We ran HSE06 on Ba2MnO3 [P-3m1] (at 4 GPa) and found that its volume per atom is 16.5 Å³/atom. In experiments on Ba2MnO3 (Cc) at ambient pressure, the volume is 17.88 Å³/atom (diffraction).